Crystal & Symmetry & System & Functional & Remark & Result & experiment \\
\hline
Hf$_{4}$SiN$_{3}$ & P6$_{3}$/mmc & - & r2SCAN & - & density 12.35 g/cm³; energy above competing phases 126 meV/atom; cohesive energy 7.09 eV/atom; states at Fermi level 0.35 per eV per atom & - \\
rhombohedral KNiGa4As2 & R-3m & spin-orbit: if heavy & phonons alone in r2SCAN, at 300 K & - & phonon-limited resistivity at 300 K in r2SCAN, with any correction for spin-orbit coupling 23.68 μΩ cm; mean free path of electrons at 300 K in r2SCAN, with any correction for spin-orbit coupling 18.5 nm & - \\
CuIn$_{2}$AsSe$_{2}$ & I-4m2 & - & PBEsol0 & - & calculated band gap 1.09 eV & - \\
Mg$_{4}$CdS$_{5}$ & I-4m2 & - & r2SCAN & - & vibrational free energy (50 K) 43 meV/atom; vibrational free energy (100 K) 40 meV/atom; vibrational free energy (200 K) 26 meV/atom; vibrational free energy (298 K) 2 meV/atom; vibrational free energy (600 K) -113 meV/atom; vibrational free energy (1000 K) -322 meV/atom & - \\
C$_{18}$H$_{10}$Cl$_{2}$O$_{2}$S$_{2}$ & P-1 & at a pressure of 4 GPa & rVV10 & doubtful: the cell isn't fully relaxed & volume 9.4 Å³ per atom & C18H10Cl2O2S2 (P-1) at ambient pressure: volume = 11.20 Å³/atom (130 K, diffraction) \\
iron cobaltite & Imma & - & r2SCAN+U & - & rms displacement at 298 K (Co, a) 0.060 Å; rms displacement at 298 K (Co, b) 0.063 Å; rms displacement at 298 K (Co, c) 0.061 Å; rms displacement at 298 K (Fe, a) 0.070 Å; rms displacement at 298 K (Fe, b) 0.062 Å; rms displacement at 298 K (Fe, c) 0.067 Å & - \\
Mn$_{2}$AsTe & P-6m2 & - & r2SCAN & - & shear modulus 22.0 GPa; Young's modulus 59.3 GPa; Poisson ratio 0.35; density 6.22 g/cm³; hydrostatic bulk modulus 64.5 GPa; universal anisotropy index 0.00 & - \\
magnesium boron nitride & P6$_{3}$/mmc & N-on-B antisite, growth conditions most conducive to defect formation & r2SCAN with HSE06 band edges & - & formation energy with Fermi level in mid gap 3.78 eV & - \\
Hg$_{2}$Ge$_{2}$PAs$_{3}$ & P1 & - & SevenNet-l3i5 (machine-learned potential) & - & shear modulus (Hill average) 18.53 GPa; Young's modulus (Hill average) 50.30 GPa; highest zone-centre vibration of the computed cell 314.6 cm⁻¹; energy relative to the C2 order with 50% unlike pairs 1.647 meV/atom; Poisson's ratio (Hill average) 0.357; longitudinal speed of sound in a polycrystal 3.591 km/s & - \\
CuCrHfS$_{4}$ & Imma & - & r2SCAN & - & rms displacement along one axis at 298 K (Cu) 0.102 Å; rms displacement along one axis at 298 K (Cr) 0.078 Å; rms displacement along one axis at 298 K (Hf) 0.091 Å; rms displacement along one axis at 298 K (S) 0.082 Å & - \\
Pm-3m Pd3Sn(111) on P63/mmc Ru(0001), fit 2 & - & - & r2SCAN+rVV10 & - & work of separation 3.58 J/m²; shortest distance across 2.56 Å; contact potential -0.390 eV & - \\
TaSn$_{2}$PtS$_{8}$ & P3m1 & in the TaSn$_{2}$PtSe$_{8}$ lattice & rev-vdW-DF2 & - & density of states within about 0.4 eV of the Fermi level 0.253 states/eV per atom & - \\
AgGaAl$_{4}$S$_{8}$ & P-42m & T/K = 600 & r2SCAN & - & cubic forces at classical thermal displacements percent of harmonic 25; four phonon percent of heat carrying phonons scattering 26; tunnelling percent of conductivity 17 & - \\
Rb$_{2}$PuO$_{2}$F$_{4}$ & C2/m & - & r2SCAN+U & - & site moments (Pu) 1.66 μB; site moments (O) -0.10 μB & - \\
PtCuAl & - & (110) film, about 8 Å thick, with Ag for the outermost Cu & HSE06 & - & density of states within about 0.2 eV of the Fermi level 0.310 states/eV per atom & - \\
Ca$_{2}$Pd$_{4}$CuSb$_{3}$ & P-4m2 & - & r2SCAN & - & permittivity at 633 nm (ε1) -4.3; permittivity at 633 nm (ε2) 11 & - \\
TlNbO$_{2}$F$_{2}$ & Cc & - & r2SCAN+rVV10 & - & volume 16.8 Å³ per atom & - \\
Rh$_{2}$Cd$_{5}$ & Pbam & - & r2SCAN & - & absorption of a small sphere in water (400 to 700 nm) 17 μm²/μm³; absorption of a small sphere in water (700 to 1350 nm) 6.3 μm²/μm³ & - \\
CsCo$_{2}$Se$_{2}$ & I4/mmm & Co-site Zn, with 10% zinc & PBEsol+SOC & - & density of states within about 0.4 eV of the Fermi level 0.838 states/eV per atom & - \\
MgSb2O6 & C2/m & - & HSE06 & - & lowest optical phonon at the zone centre (negative if imaginary) -88.50 cm⁻¹ & - \\
X1-yttrium orthosilicate & - & missing O atom, at (0.29, 0.07, 0.34) on a 4e lattice site & r2SCAN with HSE06 band edges & - & emission width at 300 K (electron capture at charge +1) 0.75 eV & - \\
A15 Zr$_{3}$Au (211) & Pm-3n & - & r2SCAN & - & surface energy 1.83 J/m² & - \\
Mg$_{3}$Ir$_{2}$Cu & Cmmm & - & vdW-DF-cx & - & volume 15.0 Å³ per atom & - \\
L12 Ag$_{3}$In & - & - & HSE06 & doubtful & density of states within about 0.4 eV of the Fermi level 0.285 states/eV per atom & - \\